First-principles data

- Cd2STe (P-4m2): PBEsol elastic modulus C$_{33}$ 60.34 GPa, elastic modulus C$_{44}$ 19.50 GPa, Poisson's ratio (Voigt–Reuss–Hill average) 0.364, polycrystalline longitudinal sound velocity 3.579 km s⁻¹, polycrystalline shear wave velocity 1.653 km s⁻¹, Debye temperature derived from elastic moduli 179.8 K
- trigonal PtCuAl$_3$ intermetallic (P3m1, No. 156): r2SCAN elastic modulus C$_{33}$ 317.6 GPa, elastic modulus C$_{44}$ 78.87 GPa, free-carrier plasma energy averaged over all directions 5.357 eV, basal-plane Drude plasma energy ħω_p 5.621 eV, c-axis Drude plasma frequency 4.786 eV, direction-averaged resistivity scaling figure of merit (ρ$_{0λ}$) 16.83 10⁻¹⁶ Ω m²
- rhombohedral B$_2$PSb (R3m, No. 160): PBEsol elastic modulus C$_{33}$ 319.9 GPa, elastic modulus C$_{44}$ 98.15 GPa, Poisson's ratio (Voigt–Reuss–Hill average) 0.169, empirically estimated Vickers hardness 16.52 GPa, polycrystalline longitudinal sound velocity 7.449 km s⁻¹, polycrystalline shear wave velocity 4.700 km s⁻¹
- trigonal AgCuAl$_2$ intermetallic (P3m1, No. 156): PBEsol elastic modulus C$_{33}$ 199.0 GPa, elastic modulus C$_{44}$ 32.90 GPa, free-carrier plasma energy averaged over all directions 6.800 eV, basal-plane Drude plasma energy ħω_p 6.908 eV, c-axis Drude plasma frequency 6.580 eV, direction-averaged resistivity scaling figure of merit (ρ$_{0λ}$) 11.13 10⁻¹⁶ Ω m²
- rhombohedral MgGeN$_2$ (R3m, No. 160), (0001) in-plane biaxial strain of +0.75%: PBEsol elastic modulus C$_{33}$ 290.6 GPa, elastic modulus C$_{44}$ 53.85 GPa, E$_{strain}$ 1.225 meV atom⁻¹, average in-plane stress (tensile positive) 2.400 GPa, Poisson's ratio (Voigt–Reuss–Hill average) 0.277, polycrystalline longitudinal sound velocity 7.227 km s⁻¹
- rhombohedral Ti$_3$Mo$_3$Al$_2$ intermetallic (R32, No. 155): r2SCAN elastic modulus C$_{33}$ 265.5 GPa, elastic modulus C$_{44}$ 67.99 GPa, Poisson's ratio (Voigt–Reuss–Hill average) 0.334, polycrystalline longitudinal sound velocity 6.260 km s⁻¹, polycrystalline shear wave velocity 3.122 km s⁻¹, Debye temperature derived from elastic moduli 416.6 K
- hexagonal nickel selenide NiSe (P6$_3$/mmc, No. 194), at the lattice parameters of NiS: PBEsol elastic modulus C$_{33}$ 301.7 GPa, elastic modulus C$_{44}$ 57.67 GPa, maximum atom-resolved spin moment 0.000 μ_B, free-carrier plasma energy averaged over all directions 5.559 eV, basal-plane Drude plasma energy ħω_p 4.795 eV, c-axis Drude plasma frequency 6.835 eV
- tetragonal Ti$_3$VCN$_3$ (P4mm, No. 99): PBEsol elastic modulus C$_{33}$ 637.5 GPa, elastic modulus C$_{44}$ 175.1 GPa, Poisson's ratio (Voigt–Reuss–Hill average) 0.228, polycrystalline longitudinal sound velocity 10.04 km s⁻¹, polycrystalline shear wave velocity 5.960 km s⁻¹, Debye temperature derived from elastic moduli 937.3 K
- brucite MgH$_2$O$_2$ (P-3m1, No. 164), (0001) in-plane biaxial strain of +3%: PBE+D3(BJ) elastic modulus C$_{33}$ 69.27 GPa, elastic modulus C$_{44}$ 29.18 GPa, E$_{strain}$ 8.060 meV atom⁻¹, average in-plane stress (tensile positive) 5.547 GPa, Poisson's ratio (Voigt–Reuss–Hill average) 0.168 [measured: unstrained MgH2O2 (brucite, trigonal, P-3m1): C33 = 46.3 GPa (single crystal, 300 K, Brillouin scattering), C44 = 21.7 GPa (single crystal, 300 K, Brillouin scattering)]
- wurtzite GaN (P63mc): PBEsol elastic modulus C$_{33}$ 383.9 GPa, elastic modulus C$_{44}$ 91.11 GPa, Poisson's ratio (Voigt–Reuss–Hill average) 0.263, empirically estimated Vickers hardness 16.14 GPa, polycrystalline longitudinal sound velocity 7.376 km s⁻¹, polycrystalline shear wave velocity 4.182 km s⁻¹ [measured: C33 = 398 GPa (wurtzite), C44 = 105 GPa (298 K), Poisson's ratio = 0.183 (298 K), Knoop hardness = 10.8 GPa (wurtzite, 300 K), longitudinal speed of sound = 8 km/s (wurtzite), transverse speed of sound = 4.444 km/s (single crystal, average of measured single-crystal elastic constants)]
- trigonal Hf$_2$TaC$_2$N (P3m1, No. 156): r2SCAN elastic modulus C$_{33}$ 508.0 GPa, elastic modulus C$_{44}$ 203.0 GPa, free-carrier plasma energy averaged over all directions 5.130 eV, basal-plane Drude plasma energy ħω_p 5.527 eV, c-axis Drude plasma frequency 4.223 eV, direction-averaged resistivity scaling figure of merit (ρ$_{0λ}$) 13.40 10⁻¹⁶ Ω m²
- tetragonal WNbGeSi$_3$ (P4mm, No. 99): PBEsol elastic modulus C$_{33}$ 437.1 GPa, elastic modulus C$_{44}$ 195.4 GPa, free-carrier plasma energy averaged over all directions 3.664 eV, basal-plane Drude plasma energy ħω_p 4.235 eV, c-axis Drude plasma frequency 2.096 eV, direction-averaged resistivity scaling figure of merit (ρ$_{0λ}$) 22.71 10⁻¹⁶ Ω m²